Calculated properties

When tetragonal Cs$_2$PdHgBr$_6$ [I4/mmm] is calculated with HSE06 hybrid DFT, the theoretical widest gap near the Fermi level is 2.093 eV and the theoretical gap between filled and empty levels is 2.093 eV.
When $\mathrm{Bi_{Hg}}$ in orthorhombic HgZn$_3$Se$_4$ [Pmn2$_1$] (1 out of 4) is calculated with HSE06 hybrid DFT, the theoretical widest gap near the Fermi level is 1.758 eV and the theoretical gap between filled and empty levels is 0.000 eV.
We ran MS1 on $\mathrm{Se_{Cl}}$ (site 1 of 6) in monoclinic KTcCl$_3$ [Cc] (1 out of 24) and found that its theoretical widest gap near the Fermi level is 1.278 eV and its theoretical gap between filled and empty levels is 0.801 eV.
We ran DFT (PBEsol) on $\mathrm{Zr_{Ga}}$ in wolframite-type gallium orthotantalate (1 out of 4) and found that its theoretical widest gap near the Fermi level is 3.247 eV and its theoretical gap between filled and empty levels is 0.000 eV. When undoped GaTaO4 (P2/c) is measured, the band gap is 4.61 eV (powder, diffuse reflectance).